compound; symmetry; experiment; functional; atomic volume [Å3/atom]
cubic ZnS; Pm-3m, No. 221; ZnS (4-layer polytype, P63mc): volume 19.81 Å³/atom (diffraction); rSCAN; 16